DFT results

trigonal Sb$_{2}$S [P-3m1]
functional: r2SCAN+rVV10
nearest-neighbour Sb–S distance: 2.72 Å
nearest-neighbour Sb–Sb distance: 2.86 Å

orthorhombic RaFeO$_{2}$Br [Cmcm]
functional: HSE06
magnitude of the largest Fe magnetic moment within atomic spheres: 3.90 Bohr magnetons
magnitude of the largest O magnetic moment within atomic spheres: 0.30 Bohr magnetons

tetragonal YRuAsO [P4/nmm]
functional: r²SCAN
DOS at the Fermi level: 0.23 per eV per atom

orthorhombic Li$_{2}$SnTeO$_{6}$ [Pnn2], T = 300 K
functional: r²SCAN
lattice thermal conductivity (κ$_{l}$) along [100]: 2.8 W m⁻¹ K⁻¹
κ$_{L}$ along b: 2.8 W m⁻¹ K⁻¹
lattice part of the thermal conductivity along c: 3.3 W m⁻¹ K⁻¹

monoclinic La-Mg-Ni compound LaMg$_{9}$Ni$_{3}$ [C2/m]
functional: r²SCAN
DOS at the Fermi level: 0.52 per eV per atom

monoclinic CsAg$_{2}$IBr$_{2}$ [P2$_{1}$/m]
functional: r2SCAN+rVV10
energy above the ground-state hull: 0.0 meV per atom
cohesion energy: 2.85 eV per atom
ρ: 5.25 g/cm3
E$_{form}$ (SOC): -0.919 eV per atom

orthorhombic SnPdAgSe₄ [Imma, #74]
functional: r²SCAN
unscreened Drude plasma energy: 2.58 eV
minimum Drude plasma frequency over polarization directions: 2.29 eV
lowest bulk plasmon energy: 16.77 eV
absorptance averaged over the solar spectrum in the opaque limit: 61 %
luminous transmittance of a 10 nm thick film: 45 %
hyperbolic spectral bandwidth Δ(ħω): 0.00 eV

tetragonal Ta-Pt compound Ta$_{3}$Pt$_{2}$ [I4/mmm], keeping the Ta$_{3}$Au$_{2}$ lattice
functional: r²SCAN
N(E) within ~0.2 eV of E$_{F}$: 0.720 states/eV per atom

Ni2CuIn [P4/mmm]
functional: HSE12s
N(E) within ~0.2 eV of E$_{F}$: 0.222 states/eV per atom
Voigt–Reuss–Hill shear modulus: 58.00 GPa
Hill-averaged Young's modulus: 153.0 GPa
elastic constant C$_{11}$: 201.4 GPa
elastic constant C$_{12}$: 87.44 GPa
elastic constant C$_{13}$: 129.7 GPa

orthorhombic strontium gallium phosphide (Sr$_{3}$GaP$_{3}$) [Cmce], T = 300 K
functional: r2SCAN+rVV10
frequency at 50% cumulative lattice thermal conductivity: 38 cm-1
frequency at 90% cumulative lattice thermal conductivity: 77 cm-1

rhombohedral bismuth manganese selenide (Bi$_{3}$MnSe$_{6}$) [R3]
functional: r2SCAN+rVV10
DOS at the Fermi level: 0.32 per eV per atom

MgAuCu2 [I4/mmm]
functional: SG4
volume: 14.2 Å^3/atom

Sr3Ce2ZrP6 [C2/m]
functional: r2SCAN+rVV10
n(Ce 5d) per atom summed over filled states: 2.3
n(Ce 4f) per atom summed over filled states: 1.0
band center ε_4f − E$_{VBM}$ of occupied Ce states: -0.62 eV
n(Zr 4d) per atom summed over filled states: 2.7
n(P 3p) per atom summed over filled states: 4.2
band center ε_3p − E$_{VBM}$ of occupied P states: -1.50 eV

tetragonal Hg$_{2}$SiS$_{4}$ [I-42m]
functional: r2SCAN+rVV10 shifted to the HSE06 gap
long-wavelength refractive index: 2.49
optical dielectric constant: 6.22
refractive index at 589 nm: 2.71
birefringence Δn at long wavelengths: 0.029
birefringence at 589 nm: 0.046
direct absorption onset at α = 1 μm⁻¹: 2.42 eV

monoclinic titanium(IV) hydrogen phosphate [P2$_{1}$/c]
functional: r2SCAN+rVV10
monolayer electron affinity: 3.66 eV
vertical distance between the top and bottom atoms of a layer: 10.65 Å
interlayer spacing in the crystal: 9.19 Å
shortest interatomic distance between layers: 1.83 Å

rhombohedral lanthanum hafnium phosphide (LaHfP$_{2}$) [R-3m]
functional: r²SCAN
formation energy: -1.61 eV per atom

triclinic scandium tungsten nitride (Sc$_{3}$WN$_{5}$) [P-1]
functional: r²SCAN
ρ: 5.79 g/cm3
cohesion energy: 6.48 eV per atom

hexagonal Ca$_{7}$H$_{12}$I$_{2}$ [P-6]
functional: r²SCAN
CBM effective mass: 3.20 m0

orthorhombic Pd-Ga compound Pd$_{2}$Ga [Pnma]
functional: r2SCAN0
a-axis length: 5.567 Å
lattice parameter b: 4.019 Å
unit cell dimension c: 7.739 Å
measured: a = 5.483, b = 4.056, c = 7.786 Å (295 K, diffraction, on the paper's own axes)

Ca3Am2Sb3O14 [C2/m]
functional: r²SCAN
unsigned on-site spin magnetic moment (Am, w/ SOC): 4.83 Bohr magnetons
net spin magnetisation including spin-orbit coupling: 10.67 μB per formula unit

triclinic C$_{10}$H$_{24}$CoN$_{2}$O$_{16}$S$_{2}$ [P-1]
functional: r2SCAN+U+rVV10
energy above the ground-state hull: 120 meV per atom
ρ: 1.91 g/cm3

AgFeV2O7 [P-1]
functional: r2SCAN+U
ratio of bulk to shear moduli (K/G): 2.45
P-wave velocity V$_{P}$: 5.59 km/s
transverse sound velocity: 2.87 km/s
average speed of sound: 3.22 km/s
Debye temperature θ$_{D}$: 409 K
κ$_{ph}$,min: 1.1 W m⁻¹ K⁻¹

a-Hf$_{0.62}$Sr$_{0.38}$O$_{1.178}$N$_{0.295}$
functional: r2SCAN+rVV10
remark: a learned potential made the glass
mass density: 7.48 g/cm3

orthorhombic Sc-Ni-Cu compound Sc$_{2}$Ni$_{2}$Cu [Immm]
functional: r²SCAN
L* (CIELAB colour): 79
color coordinate a*: -2
colour coordinate b*: 0.00
C*: 2